crystal, space group, case, observed, method, remark, result
PuSrRb₂O₆, "Fm3̄m, no. 225", -, -, r2SCAN shifted to the HSE06 gap+SOC, -, n_∞ 1.99; ε_inf 3.96; refractive index n (λ = 589 nm) 2.13; absorption threshold for vertical transitions at α = 1 μm⁻¹ 2.24 eV; calculated E_onset − E_g 0.01 eV; absorption threshold for vertical transitions at α = 10 μm⁻¹ 3.95 eV
IrPt4Ag3, P3m1, -, -, MGGAC, doubtful, magnetic moment 0.15 μB per atom
SnK₂SeTe, "P2₁/m, no. 11", -, -, LDA, -, E_f -0.83 eV/atom
NiSrSi, "Pnma, no. 62", -, -, r2SCAN, -, volume 22.0 A^3/atom
Pu₂BiBa₃O₉, "Cm, no. 8", -, -, r2SCAN+U, -, magnetic moment 0.00 μB per atom
Rb₇O₂I₃, "Cmmm, no. 65", -, -, r2SCAN+rVV10, -, O-site V_zz -1.01 ×10²¹ V/m²; η_Q(O) 0.18; magnitude of C_Q(O) 0.628 MHz; O NQR frequency ν_NQR (highest line) 0.187 MHz
Bi₂Ca₂Ra₂S, "I4/mmm, no. 139", -, -, r2SCAN+rVV10 shifted to the HSE06 gap, -, "calculated E_onset − E_g 0.03 eV; absorption threshold for vertical transitions at α = 10 μm⁻¹ 1.80 eV; α_direct at λ = 589 nm 15 per μm; ideal solar cell efficiency η (thickness L = 0.5 μm, direct absorption) 29.8 %"
WSi, "P4/nmm, no. 129", -, -, HSE06, -, electronic density of states near the Fermi level (within about 0.4 eV) 0.216 states/eV per atom
platinum pernitride, "Pa3̄, no. 205", "temperature: 600, bands: hse06, carriers: electrons, doping: 21", -, "AMSET (r2SCAN's bands fitted to HSE06's, with spin-orbit coupling)", -, POP share of the total electron scattering rate at 600 K (pure crystal) 36 %; polar optical phonon scattering rate of electrons in the pure crystal at 600 K 13.6 per ps; AMSET electrical conductivity σ for n-type doping of 10²¹ cm⁻³ at 600 K 5221 S/cm; AMSET n-type Seebeck coefficient at 10²¹ cm⁻³ and 600 K -225 μV/K
Al₂Sr₂O₅, "Ima2, no. 46", conduction electrons, -, HSE06+SOC, -, peak relaxation-time-normalized power factor at 300 K 2.8 ×10¹⁰ W/(m K² s); peak relaxation-time-normalized power factor at 600 K 7.5 ×10¹⁰ W/(m K² s); peak relaxation-time-normalized power factor at 900 K 13 ×10¹⁰ W/(m K² s)
silver thiophosphate, "Pmn2₁, no. 31", -, volume 21.32 Å³/atom (diffraction), LDA, -, volume 19.8 A^3/atom
HfH₂P₂O₆, "P3̄, no. 147", -, -, HSE06, -, calculated band gap 6.97 eV